First-principles data

## scheelite-type yttrium orthovanadate
DFT-r2SCAN results
V/N: 11.8 Å³ per atom
lab value: YVO4 (I41/amd): volume = 13.28 Å³/atom (diffraction)

## LiCN (lithium cyanide) [Pnma]
DFT-r2SCAN results
volumetric mass density: 1.05 g/cm³
energy above the convex hull of competing phases: 308 meV atom⁻¹
crystal binding energy relative to isolated atoms: 4.99 eV atom⁻¹
lab value: density = 1.0755 g/cm³ (orthorhombic)

## cubic tantalum carbide
DFT-PBEsol results
room-temperature resistivity: 15.0 μΩ-cm
lab value: resistivity = 30 μΩ cm (NaCl type)

## Te4Zr3 [P6_3/m]
r²SCAN+rVV10 results
V/N: 30.0 Å³ per atom

## CaP2PdRh [I-4m2]
DFT-r2SCAN results
volumetric mass density: 6.45 g/cm³
energy above the convex hull of competing phases: 60 meV atom⁻¹
crystal binding energy relative to isolated atoms: 4.64 eV atom⁻¹
DOS at EF: 0.47 per eV per atom

## LaSe2Tl [R-3m]
HSE06 under pressure (with r²SCAN+rVV10's cells and pressures) results
dE_g/d ln V of the lowest direct gap (HSE06): 1.93 eV

## SrGaSnH [P3m1], +3% uniaxial strain along [0001]
DFT-PBEsol results
compression modulus: 41 GPa

## InGaN2 [R3m]
DFT-PBEsol results
θD^el: 456.6 K

## NaNbS2 [P6_3/mmc], -1% uniaxial deformation along [0001]
DFT-r2SCAN results
me*: 0.58 m₀

## LiI (lithium iodide) [P6_3/mmc]
SCAN results
V/N: 26.9 Å³ per atom
lab value: LiI (Fm-3m): volume = 27.00 Å³/atom (diffraction)

## Be2CoO3 [Cc]
DFT-r2SCAN results
net spin moment: 0.00 μ_B/atom

## FeOsSi2 [Fm-3m]
DFT-r2SCAN results
volumetric mass density: 10.81 g/cm³
energy above the convex hull of competing phases: 116 meV atom⁻¹
crystal binding energy relative to isolated atoms: 5.79 eV atom⁻¹
DOS at EF: 0.10 per eV per atom

## Br2Cl4W [C2/m]
HSEsol results
net spin moment: 0.00 μ_B/atom

## Tl5O2Br [P21/m], no spin
r²SCAN+rVV10 results
formation energy: -0.71 eV atom⁻¹

## Be3Al2Si5C8 [P3m1]
DFT-HSE06 results
calculated band gap: 1.06 eV

## NaCl-type HMo
PBEsol with the coupling to phonons results
Sommerfeld constant γ: 4.25 mJ/(mol K²)

## enargite AsCu3S4
HSEsol results
formation energy: -0.33 eV atom⁻¹
lab value: formation enthalpy = -172.2 kJ/mol (powder, 298 K, EMF)

## PbS4Sn3 [Cmc2_1]
r²SCAN+rVV10 results
V/N: 24.9 Å³ per atom

## Cs6I2PtSe [P4mm]
r²SCAN+rVV10 results
V/N: 46.9 Å³ per atom

## B2 ZrRu [Pm-3m], -1.5% biaxial strain in the (001) plane
PET-MAD-S 1.6 (machine-learned potential) results
softest optical mode frequency at q = 0 (negative if unstable): 176.9 cm^-1

## RhO2 (rhodium dioxide) [P4_2/mnm], lattice fixed to that of IrO2
MACE-MPA-0 (machine-learned potential) results
softest optical mode frequency at q = 0 (negative if unstable): 116.1 cm^-1

## H6LiPdSr2 [P4/mmm]
PBEsol with the coupling to phonons results
Sommerfeld constant γ: 5.69 mJ/(mol K²)

## 2H-SiC [P63mc], started as wurtzite
SevenNet-0 (machine-learned potential) results
E − E(R3m): 5.61 meV atom⁻¹

## CdSSeZn [P3m1]
DFT-PBEsol results
softest optical mode frequency at q = 0 (negative if unstable): 46.47 cm^-1
average lattice thermal conductivity at 300 K: 10.00 W m-1 K-1
lattice thermal conductivity perpendicular to the c axis at 300 K: 10.24 W m-1 K-1
phonon thermal conductivity along the c-axis at 300 K: 9.536 W m-1 K-1
Tr(κL)/3 at 300 K with zero isotopic mass variance: 10.38 W m-1 K-1